Computed values

Compound & Symmetry & System & Method & Remark & Result & expt. \\
\hline
C3H3KN10O2 & P-1 & - & HSE06 & - & calculated E_gap 4.11 eV & - \\
ZrSnSeS3 & Pmn2_1 & - & r²SCAN+rVV10 & - & mean Bader atomic volume of zirconium 12.6 Å^3; mean Bader atomic volume of tin 15.2 Å^3; mean Bader atomic volume of selenium 30.6 Å^3; mean Bader atomic volume of sulfur 28.9 Å^3 & - \\
LaRh2Sn4 (100) surface & Pnma & Sn termination above RhSn & r2SCAN & - & workfunction 4.52 eV & - \\
MgCu2SiSeTe3 & Cm & +0.75% isotropic strain within the (001) plane & HSE06 & - & calculated lowest direct band-gap energy E_dir 1.632 eV; E(ε) − E(0) 0.603 meV per atom; half-trace of the in-plane stress tensor (compression negative) 0.478 GPa & - \\
PdCuAu5 & Cmmm & - & r2SCAN & - & Pd-4d N(E_F) per eV per Pd atom 0.38; Cu-3d N(E_F) per eV per Cu atom 0.074; Au-5d N(E_F) per eV per Au atom 0.10 & - \\
PtSc6I10 & P-1 & - & r²SCAN+rVV10 & - & mean Bader atomic volume of platinum 36.9 Å^3; mean Bader atomic volume of scandium 12.0 Å^3; mean Bader atomic volume of iodine 44.4 Å^3 & - \\
Ca2Rh4GeP3 & P-4m2 & - & r2SCAN & - & bulk modulus K 146 GPa & - \\
CaMnO2 & R-3m & - & r²SCAN+U & - & Mn 3d orbital occupancy per atom 5.2; manganese 3d band centre (filled states only, valence band top at zero) -2.54 eV; O 2p orbital occupancy per atom 5.3; oxygen 2p band centre (filled states only, valence band top at zero) -2.95 eV & - \\
AcLaTl2Te3Se & C2/m & -0.5% biaxial strain in the (001) plane & PBE0 & - & calculated E_gap 2.44 eV & - \\
Nb2AlB6 & P6/mmm & - & r2SCAN & - & N(E_F) 0.23 per eV per atom & - \\
RhTeBr & C2/m & two-dimensional crystal, 2-layer & r²SCAN+D3(BJ) & - & energy of cleavage 0.36 J/m^2 & - \\
Ti6FePd & C2/m & - & r2SCAN & - & plasma energy 2.69 eV; √⟨v_F²⟩ 2.31 ×10⁵ m/s; ρλ 16.9 ×10⁻¹⁶ Ω m²; smallest principal plasma frequency 2.36 eV; largest principal value of ω_p 3.23 eV; figure of merit ρλ along the optimal transport axis 12.7 ×10⁻¹⁶ Ω m² & - \\
LuInF4 & C2/c & - & PBEsol & - & volume per atom 17.9 Å³ per atom & - \\
Pbcn W2C(010) on I4/mmm Ba4Sb2O(101) & - & - & r²SCAN+rVV10 & this method failed a lab check: work of separation & work of separation (WoS) 1.75 J/m^2 & - \\
Mg2SeS & R-3m & F on S's site & HSE06 & further charges may be stable & (+1/−1) thermodynamic transition level above the valence band edge 2.81 eV; (+1/−1) thermodynamic transition level below the conduction band edge 0.09 eV & - \\
V3Co3Pt2 & Pmmm & - & r2SCAN & - & total magnetic moment per atom 0.29 Bohr magnetons per atom & - \\
Rb2KMgF6 & I4/m & - & r2SCAN & - & formation energy -2.90 eV atom⁻¹ & - \\
Na6TiBr8 & R-3m & - & r²SCAN+U+rVV10 & - & average electron effective mass 11.00 mₑ & - \\
ZrPtSTeSe2 & Cm & - & PBEsol & doubtful: it includes the strain energy of another functional's geometry & ΔH_mix relative to ZrPtSSe3 (Pm) and ZrPtSTe3 (Pm) 19.33 meV per atom & - \\
SrCd2Si2 & I4/mmm & - & PBEsol & - & volume per atom 21.8 Å³ per atom & - \\
MoPd5Si4 & P4/mmm & - & PBEsol & without LO-TO splitting & highest-frequency Γ mode without LO–TO splitting 312 cm^-1 & - \\
CrHfAs2 & P-3m1 & - & WC & - & total magnetic moment per atom 0.00 Bohr magnetons per atom & - \\
MgHg2Zn3Te6 & P3m1 & uniaxial strain ∥ [0001]: -2.4% & HSE06 & without LO-TO splitting & highest-frequency Γ mode without LO–TO splitting 280 cm^-1 & - \\
Cu2CdSiS4 & Pmn21 & - & r2SCAN & - & m_h* (Fröhlich model) 1.1 mₑ; m_e* (Fröhlich model) 0.23 mₑ & - \\
Co23B6 & Fm-3m & at 300 K & r2SCAN & - & cubic-to-harmonic force ratio in percent at classical thermal displacements 16; four-phonon percentage of the total scattering rate of heat-carrying phonons 5; coherences' conductivity κ_C as a percentage of total lattice thermal conductivity 7 & - \\
SrPdPtSn & R3m & - & r2SCAN & - & minimum Pt–Sn interatomic distance 2.69 Å; minimum Pd–Sn interatomic distance 2.71 Å; minimum Sr–Pd interatomic distance 3.11 Å & - \\
vanadium sesquioxide & P-1 & - & r²SCAN+U & - & volume per atom 10.4 Å³ per atom & V2O3 (R-3c): volume = 9.91 Å³/atom (diffraction) \\
SrNi2Si & R-3m & - & r2SCAN & - & volume per atom 18.3 Å³ per atom & - \\
NiAs-type scandium monotelluride & - & uniaxial strain ∥ [11-20]: -0.8% & MS1 & - & calculated E_gap 0.00 eV & - \\
dibarium nitride & R-3m & - & r²SCAN with the coupling to phonons & - & r2SCAN electronic specific heat coefficient γ, including any spin-orbit correction 7.23 mJ/(mol K²) & - \\
manganese dioxide & P4_2/m & - & r²SCAN+U & - & G 33.5 GPa; Young's modulus 89.9 GPa; transverse contraction ratio 0.34; mass density 3.46 g/cm³; bulk modulus under hydrostatic loading 91.9 GPa; Ranganathan–Ostoja-Starzewski anisotropy index 28 & MnO2 (pyrolusite, P42/mnm): density = 5.026 g/cm³ (given as specific gravity), bulk modulus = 260 GPa (isothermal) \\
Ta2Ru & Cmcm & - & r²SCAN+SOC & - & N(E) within ~0.4 eV of E_F 0.712 states/eV per atom & - \\